Simulation summary

Compound	Symmetry	Case	Theory	Remark	Result	measured
silver mercury fluoride Ag6HgF12	No. 148	-	r2SCAN meta-GGA	-	energy above the ground-state hull 39 meV atom⁻¹; atomisation energy per atom 2.79 eV atom⁻¹; N(EF) 0.38 per eV per atom; γ_bare 16.9 mJ/(mol K²); ρ_calc 6.24 g cm⁻³; formation enthalpy with spin-orbit coupling -1.304 eV atom⁻¹	-
ordered Hf0.25Ti0.75C	No. 221	-	r2SCAN meta-GGA	-	CV at 50 K 2.2 J/(mol K); CV at 100 K 10.6 J/(mol K); CV at 200 K 26.2 J/(mol K); CV at 298 K 35.4 J/(mol K); CV at 600 K 45.4 J/(mol K); CV at 1000 K 48.2 J/(mol K)	-
LaRhP	P63/mmc	-	PBEsol+DMFT	-	electronic specific heat coefficient 5.397 mJ/(mol K²)	-
Ti-Nb-Ir compound TiNb5Ir2	No. 115	-	r2SCAN meta-GGA	-	energy above the ground-state hull 0.0 meV atom⁻¹; atomisation energy per atom 6.92 eV atom⁻¹; N(EF) 0.54 per eV per atom; γ_bare 10.08 mJ/(mol K²); ρ_calc 11.08 g cm⁻³; formation enthalpy with spin-orbit coupling -0.541 eV atom⁻¹	-
Hf-Ir-Pd-Al compound HfIrPdAl	No. 216	-	r2SCAN meta-GGA	-	energy above the ground-state hull 48 meV atom⁻¹; atomisation energy per atom 6.24 eV atom⁻¹; N(EF) 0.50 per eV per atom; γ_bare 4.68 mJ/(mol K²); ρ_calc 13.13 g cm⁻³; formation enthalpy with spin-orbit coupling -0.938 eV atom⁻¹	-
potassium sodium ruthenium oxide K2NaRuO5	No. 144	-	a learned potential, harmonic, at constant volume, without any electrons' part, on a structure that the potential relaxed and DFT didn't	-	MLIP harmonic CV(298 K) 181.8 J/(mol K)	-
ScZr5Al2	Pbam	-	r2SCAN meta-GGA	-	energy above the ground-state hull 12 meV atom⁻¹; atomisation energy per atom 5.25 eV atom⁻¹; N(EF) 0.86 per eV per atom; γ_bare 16.24 mJ/(mol K²); ρ_calc 5.50 g cm⁻³	-
Cu3CdSbS5	No. 81	-	PET-MAD, harmonic, on a structure that the potential relaxed and DFT didn't	-	ω_upper/ω_lower of the lowest phonon gap (MLIP, 1 if none) 1.3; EZP (ML potential) 33.9 meV atom⁻¹; S_vib (298 K, MLIP) 339 J/(mol K)	-
Mg-Ti-Ir-Pt compound MgTiIrPt	No. 119	(100) surface plane, d_slab = 4.1 Å	PBEsol+DMFT	-	electronic specific heat coefficient 6.408 mJ/(mol K²)	-
IrTe2	P-3m1	-	Eliashberg theory (on r2SCAN's linear response, with PBEsol's spin-orbit correction)	-	linear specific heat coefficient γel (r2SCAN, incl. any SOC correction) 8.21 mJ/(mol K²); superconducting transition temperature from anisotropic Eliashberg theory in r2SCAN, including any correction for spin-orbit coupling 4.3 K; electron-phonon coupling constant λ 0.81; isotropic Eliashberg Tc (r2SCAN, SOC-corrected where applicable) 4.2 K; relative spread of the superconducting gap over the Fermi surface (r2SCAN, with any SOC correction) 25 %; clean-limit London penetration depth (r2SCAN, with any spin-orbit correction) 63 nm	IrTe2 (C2/m): Sommerfeld coefficient 1.8 mJ/(mol K²) (at low temperatures, from the heat capacity, on a polycrystal)
RbRhUS3	Cmcm	-	r2SCAN meta-GGA	-	energy above the ground-state hull 18 meV atom⁻¹; atomisation energy per atom 4.82 eV atom⁻¹; N(EF) 0.33 per eV per atom; γ_bare 4.68 mJ/(mol K²); ρ_calc 6.00 g cm⁻³; formation enthalpy with spin-orbit coupling -1.411 eV atom⁻¹	-
holmium tin oxide Ho2Sn2O7	No. 227	element: Ho	r2SCAN, harmonic, at constant volume	-	harmonic heat capacity at 298 K by r2SCAN 212 J/(mol K)	-
lanthanum titanium iridium phosphide La2TiIr3P4	No. 115	-	r2SCAN meta-GGA	-	energy above the ground-state hull 68 meV atom⁻¹; atomisation energy per atom 5.96 eV atom⁻¹; N(EF) 0.25 per eV per atom; γ_bare 5.8 mJ/(mol K²); ρ_calc 9.71 g cm⁻³; formation enthalpy with spin-orbit coupling -1.206 eV atom⁻¹	-
SrRh4P3	P4/mmm	+3.6% shear strain between [110] and [001]	PBEsol+DMFT	-	electronic specific heat coefficient 6.440 mJ/(mol K²)	-
Sc-Ni-Zn compound ScNiZn	No. 63	-	r2SCAN meta-GGA	-	energy above the ground-state hull 0.0 meV atom⁻¹; atomisation energy per atom 3.86 eV atom⁻¹; N(EF) 0.57 per eV per atom; γ_bare 4.05 mJ/(mol K²); ρ_calc 6.13 g cm⁻³	-
Zr3PbC2 MAX phase	-	-	r2SCAN meta-GGA	-	energy above the ground-state hull 0.0 meV atom⁻¹; atomisation energy per atom 6.75 eV atom⁻¹; N(EF) 0.28 per eV per atom; γ_bare 3.90 mJ/(mol K²); ρ_calc 8.33 g cm⁻³; formation enthalpy with spin-orbit coupling -0.901 eV atom⁻¹	-
Ti2Ni3	Cmcm	-	r2SCAN meta-GGA	-	energy above the ground-state hull 15 meV atom⁻¹; atomisation energy per atom 5.08 eV atom⁻¹; N(EF) 0.66 per eV per atom; γ_bare 7.70 mJ/(mol K²); ρ_calc 7.16 g cm⁻³	-
hafnium vanadium niobium nitride Hf2VNbN4	No. 156	-	PBEsol+DMFT	-	electronic specific heat coefficient 10.552 mJ/(mol K²)	-
löllingite (FeAs2)	-	pressure: 2 GPa	r2SCAN meta-GGA	-	lowest Γ-point phonon frequency excluding acoustic modes (imaginary reported as negative) 135.8 1/cm; average linear thermal expansion coefficient at 300 K 7.181 ×10⁻⁶ K⁻¹; Grüneisen γ(300 K) 1.369; molar heat capacity at constant pressure and 300 K 67.59 J/(mol K); entropy at 298.15 K 74.28 J/(mol K)	FeAs2 (Pnnm) at ambient pressure: standard entropy 80.1 J/(mol K) (298.15 K, evaluated compilation); FeAs2 (löllingite, Pnnm) at ambient pressure: heat capacity 74.4 J/(mol K) (natural mineral)
a-Co9P	-	-	r2SCAN meta-GGA	a learned potential made the glass; some cells are partly ordered	phonon contribution to the entropy at 300 K 3.50 k_B per atom; ZPE 38.0 meV atom⁻¹	-
Ba21Ge2O5	No. 227	-	r2SCAN meta-GGA	-	energy above the ground-state hull 40 meV atom⁻¹; atomisation energy per atom 3.41 eV atom⁻¹; N(EF) 0.42 per eV per atom; γ_bare 27.7 mJ/(mol K²); ρ_calc 4.33 g cm⁻³	-
silver bismuth tin selenide AgBi2SnSe5	No. 36	-	r2SCAN+rVV10	-	energy above the ground-state hull 90 meV atom⁻¹; atomisation energy per atom 3.12 eV atom⁻¹; N(EF) 0.25 per eV per atom; γ_bare 5.22 mJ/(mol K²); ρ_calc 7.10 g cm⁻³; formation enthalpy with spin-orbit coupling -0.260 eV atom⁻¹	-
lanthanum cobalt zinc carbide La2Co2Zn2C	No. 12	-	r2SCAN meta-GGA	-	energy above the ground-state hull 77 meV atom⁻¹; atomisation energy per atom 4.18 eV atom⁻¹; N(EF) 0.51 per eV per atom; γ_bare 8.40 mJ/(mol K²); ρ_calc 6.88 g cm⁻³	-
amorphous Ta67Ti13Ge12Hf8 oxide	-	-	r2SCAN+rVV10	a learned potential made the glass	phonon contribution to the entropy at 300 K 2.37 k_B per atom; ZPE 73.0 meV atom⁻¹	-
non-crystalline Nb–Si–O (17.6 at.% Nb, 12.8 at.% Si and 69.6 at.% O)	-	-	r2SCAN+rVV10	a learned potential made the glass; the cells have voids	phonon contribution to the entropy at 300 K 2.12 k_B per atom; ZPE 84.6 meV atom⁻¹	-
HfV2S4Se2	P-3m1	on the lattice of HfZr2S4Se2	PBEsol+DMFT	-	electronic specific heat coefficient 122.40 mJ/(mol K²)	-
Zr-Zn-Al compound Zr3Zn3Al	No. 44	-	r2SCAN meta-GGA	-	energy above the ground-state hull 56 meV atom⁻¹; atomisation energy per atom 3.94 eV atom⁻¹; N(EF) 0.69 per eV per atom; γ_bare 11.34 mJ/(mol K²); ρ_calc 6.45 g cm⁻³	-
Ba-In-Sn compound Ba2In3Sn4	No. 64	-	r2SCAN meta-GGA	-	energy above the ground-state hull 42 meV atom⁻¹; atomisation energy per atom 3.16 eV atom⁻¹; N(EF) 0.42 per eV per atom; γ_bare 8.82 mJ/(mol K²); ρ_calc 6.59 g cm⁻³; formation enthalpy with spin-orbit coupling -0.464 eV atom⁻¹	-
B2 YIn	No. 221	-	r2SCAN meta-GGA	-	CV at 50 K 25.2 J/(mol K); CV at 100 K 40.4 J/(mol K); CV at 200 K 47.2 J/(mol K); CV at 298 K 48.6 J/(mol K); CV at 600 K 49.6 J/(mol K); CV at 1000 K 49.8 J/(mol K)	-
V-Mo-Ru compound V6MoRu5	No. 65	-	r2SCAN meta-GGA	-	energy above the ground-state hull 7 meV atom⁻¹; atomisation energy per atom 5.74 eV atom⁻¹; N(EF) 0.91 per eV per atom; γ_bare 25.8 mJ/(mol K²); ρ_calc 9.27 g cm⁻³	-
ZrTiCu2Si4	P4mm	-	r2SCAN meta-GGA	-	energy above the ground-state hull 37 meV atom⁻¹; atomisation energy per atom 5.09 eV atom⁻¹; N(EF) 0.41 per eV per atom; γ_bare 7.68 mJ/(mol K²); ρ_calc 5.41 g cm⁻³	-
Na2Fe2OSe2	I4/mmm	-	r2SCAN meta-GGA	-	phonon entropy at 50 K 19.6 J/(mol K); phonon entropy at 100 K 74.2 J/(mol K); phonon entropy at 200 K 165.2 J/(mol K); phonon entropy at 298 K 228.2 J/(mol K); phonon entropy at 600 K 345.1 J/(mol K); phonon entropy at 1000 K 433.3 J/(mol K)	-